Computed values

triclinic C₄H₁₃NO₆P₂Zn in #2 | r²SCAN+rVV10 | vibrational entropy at 50 K: 30 J/(mol K) | vibrational entropy at 100 K: 89 J/(mol K) | vibrational entropy at 200 K: 200 J/(mol K) | vibrational entropy at 298 K: 297 J/(mol K) | vibrational entropy at 600 K: 543 J/(mol K) | vibrational entropy at 1000 K: 786 J/(mol K)
Sm3NiAlS7 in P63 | r2SCAN | vibrational entropy at 50 K: 36 J/(mol K) | vibrational entropy at 100 K: 114 J/(mol K) | vibrational entropy at 200 K: 257 J/(mol K) | vibrational entropy at 298 K: 360 J/(mol K) | vibrational entropy at 600 K: 558 J/(mol K) | vibrational entropy at 1000 K: 708 J/(mol K)
orthorhombic Ga2 Ge1 O4 in #40 | r2SCAN | vibrational entropy at 50 K: 13.3 J/(mol K) | vibrational entropy at 100 K: 43.4 J/(mol K) | vibrational entropy at 200 K: 102.2 J/(mol K) | vibrational entropy at 298 K: 149.8 J/(mol K) | vibrational entropy at 600 K: 254.1 J/(mol K) | vibrational entropy at 1000 K: 338.8 J/(mol K)
monoclinic C₆H₄Cl₂MnN₂ in #14 | r²SCAN+rVV10 | vibrational entropy at 50 K: 34 J/(mol K) | vibrational entropy at 100 K: 90 J/(mol K) | vibrational entropy at 200 K: 177 J/(mol K) | vibrational entropy at 298 K: 244 J/(mol K) | vibrational entropy at 600 K: 402 J/(mol K) | vibrational entropy at 1000 K: 549 J/(mol K)
tetragonal Cu2 O2 Se2 Sr2 Zn1 in #139 | r2SCAN | vibrational entropy at 50 K: 42.3 J/(mol K) | vibrational entropy at 100 K: 119.7 J/(mol K) | vibrational entropy at 200 K: 237.6 J/(mol K) | vibrational entropy at 298 K: 317.7 J/(mol K) | vibrational entropy at 600 K: 468.0 J/(mol K) | vibrational entropy at 1000 K: 580.5 J/(mol K)
orthorhombic Ag1 Rb1 Se3 Th1 in #63 | r²SCAN+rVV10 | vibrational entropy at 50 K: 46.8 J/(mol K) | vibrational entropy at 100 K: 115.2 J/(mol K) | vibrational entropy at 200 K: 206.4 J/(mol K) | vibrational entropy at 298 K: 263.4 J/(mol K) | vibrational entropy at 600 K: 366.6 J/(mol K) | vibrational entropy at 1000 K: 442.8 J/(mol K)
pyrochlore Lu₂Sn₂O₇ | r2SCAN | vibrational entropy at 50 K: 20 J/(mol K) | vibrational entropy at 100 K: 66 J/(mol K) | vibrational entropy at 200 K: 157 J/(mol K) | vibrational entropy at 298 K: 234 J/(mol K) | vibrational entropy at 600 K: 400 J/(mol K) | vibrational entropy at 1000 K: 535 J/(mol K) [lab value: standard entropy = 229.8 J/(mol K) (powder, 298.15 K, adiabatic calorimetry from 8 K)]
monoclinic Ba1 Ga2 O4 in #9 | r2SCAN | vibrational entropy at 50 K: 17.5 J/(mol K) | vibrational entropy at 100 K: 50.4 J/(mol K) | vibrational entropy at 200 K: 111.3 J/(mol K) | vibrational entropy at 298 K: 160.3 J/(mol K) | vibrational entropy at 600 K: 266.0 J/(mol K) | vibrational entropy at 1000 K: 351.4 J/(mol K)
NiPtGeO6 in P-31c | r²SCAN+U | vibrational entropy at 50 K: 7.2 J/(mol K) | vibrational entropy at 100 K: 31.5 J/(mol K) | vibrational entropy at 200 K: 93.6 J/(mol K) | vibrational entropy at 298 K: 152.1 J/(mol K) | vibrational entropy at 600 K: 283.5 J/(mol K) | vibrational entropy at 1000 K: 392.4 J/(mol K)
monoclinic Ge1 Li2 S4 Zn1 in #7 | r2SCAN | vibrational entropy at 50 K: 18.4 J/(mol K) | vibrational entropy at 100 K: 60.0 J/(mol K) | vibrational entropy at 200 K: 141.6 J/(mol K) | vibrational entropy at 298 K: 206.4 J/(mol K) | vibrational entropy at 600 K: 336.0 J/(mol K) | vibrational entropy at 1000 K: 435.2 J/(mol K)
orthorhombic Ba1 Bi2 Nb2 O9 in #36 | r2SCAN | vibrational entropy at 50 K: 38 J/(mol K) | vibrational entropy at 100 K: 105 J/(mol K) | vibrational entropy at 200 K: 234 J/(mol K) | vibrational entropy at 298 K: 337 J/(mol K) | vibrational entropy at 600 K: 553 J/(mol K) | vibrational entropy at 1000 K: 724 J/(mol K)
rhombohedral Co1 O8 Pt3 in #166 | r²SCAN+rVV10 | vibrational entropy at 50 K: 14 J/(mol K) | vibrational entropy at 100 K: 44 J/(mol K) | vibrational entropy at 200 K: 113 J/(mol K) | vibrational entropy at 298 K: 184 J/(mol K) | vibrational entropy at 600 K: 354 J/(mol K) | vibrational entropy at 1000 K: 498 J/(mol K)
trigonal Ba3 Mn1 Nb2 O9 in #164 | r²SCAN+U | vibrational entropy at 50 K: 30 J/(mol K) | vibrational entropy at 100 K: 106 J/(mol K) | vibrational entropy at 200 K: 253 J/(mol K) | vibrational entropy at 298 K: 369 J/(mol K) | vibrational entropy at 600 K: 603 J/(mol K) | vibrational entropy at 1000 K: 788 J/(mol K)
Pb3(IO3)2Cl4 in C2/c | r2SCAN | vibrational entropy at 50 K: 96 J/(mol K) | vibrational entropy at 100 K: 222 J/(mol K) | vibrational entropy at 200 K: 405 J/(mol K) | vibrational entropy at 298 K: 530 J/(mol K) | vibrational entropy at 600 K: 770 J/(mol K) | vibrational entropy at 1000 K: 956 J/(mol K)
Ag3SeO3F3 in R3 | r2SCAN | vibrational entropy at 50 K: 62 J/(mol K) | vibrational entropy at 100 K: 134 J/(mol K) | vibrational entropy at 200 K: 247 J/(mol K) | vibrational entropy at 298 K: 328 J/(mol K) | vibrational entropy at 600 K: 488 J/(mol K) | vibrational entropy at 1000 K: 612 J/(mol K)
trigonal ordered MgTe₀.₈S₀.₂ in #156 | r²SCAN+rVV10 | vibrational entropy at 50 K: 12.6 J/(mol K) | vibrational entropy at 100 K: 28.6 J/(mol K) | vibrational entropy at 200 K: 54.4 J/(mol K) | vibrational entropy at 298 K: 72.2 J/(mol K) | vibrational entropy at 600 K: 105.8 J/(mol K) | vibrational entropy at 1000 K: 131.0 J/(mol K)
monoclinic K3 Np1 O4 in #13 | r2SCAN | vibrational entropy at 50 K: 26.4 J/(mol K) | vibrational entropy at 100 K: 74.4 J/(mol K) | vibrational entropy at 200 K: 161.6 J/(mol K) | vibrational entropy at 298 K: 227.2 J/(mol K) | vibrational entropy at 600 K: 356.8 J/(mol K) | vibrational entropy at 1000 K: 456.0 J/(mol K)
Ba3Ta4O12 in Im-3m | r2SCAN | vibrational entropy at 50 K: 27 J/(mol K) | vibrational entropy at 100 K: 103 J/(mol K) | vibrational entropy at 200 K: 268 J/(mol K) | vibrational entropy at 298 K: 407 J/(mol K) | vibrational entropy at 600 K: 699 J/(mol K) | vibrational entropy at 1000 K: 931 J/(mol K)
monoclinic As2 Ta1 in #12 | r2SCAN | vibrational entropy at 50 K: 5.7 J/(mol K) | vibrational entropy at 100 K: 26.1 J/(mol K) | vibrational entropy at 200 K: 64.5 J/(mol K) | vibrational entropy at 298 K: 91.5 J/(mol K) | vibrational entropy at 600 K: 141.9 J/(mol K) | vibrational entropy at 1000 K: 179.7 J/(mol K)
orthorhombic Ho2 S4 Zn1 in #62 | r2SCAN | vibrational entropy at 50 K: 28.7 J/(mol K) | vibrational entropy at 100 K: 79.1 J/(mol K) | vibrational entropy at 200 K: 166.6 J/(mol K) | vibrational entropy at 298 K: 228.2 J/(mol K) | vibrational entropy at 600 K: 345.1 J/(mol K) | vibrational entropy at 1000 K: 433.3 J/(mol K)
orthorhombic Mn2 S4 Ti1 in #74 | r2SCAN | vibrational entropy at 50 K: 17.5 J/(mol K) | vibrational entropy at 100 K: 61.6 J/(mol K) | vibrational entropy at 200 K: 145.6 J/(mol K) | vibrational entropy at 298 K: 206.5 J/(mol K) | vibrational entropy at 600 K: 322.7 J/(mol K) | vibrational entropy at 1000 K: 410.9 J/(mol K)
MgCrVS4 in Imma | r2SCAN | vibrational entropy at 50 K: 11.2 J/(mol K) | vibrational entropy at 100 K: 43.4 J/(mol K) | vibrational entropy at 200 K: 116.2 J/(mol K) | vibrational entropy at 298 K: 174.3 J/(mol K) | vibrational entropy at 600 K: 288.4 J/(mol K) | vibrational entropy at 1000 K: 375.9 J/(mol K)
AgBiOF2 in Cmcm | r2SCAN | vibrational entropy at 50 K: 25.0 J/(mol K) | vibrational entropy at 100 K: 62.0 J/(mol K) | vibrational entropy at 200 K: 122.0 J/(mol K) | vibrational entropy at 298 K: 165.0 J/(mol K) | vibrational entropy at 600 K: 247.5 J/(mol K) | vibrational entropy at 1000 K: 310.0 J/(mol K)
wurtz-stannite AgCd2GaSe4 in Pmn21 | r²SCAN+rVV10 | vibrational entropy at 50 K: 67.2 J/(mol K) | vibrational entropy at 100 K: 147.2 J/(mol K) | vibrational entropy at 200 K: 262.4 J/(mol K) | vibrational entropy at 298 K: 336.8 J/(mol K) | vibrational entropy at 600 K: 473.6 J/(mol K) | vibrational entropy at 1000 K: 574.4 J/(mol K)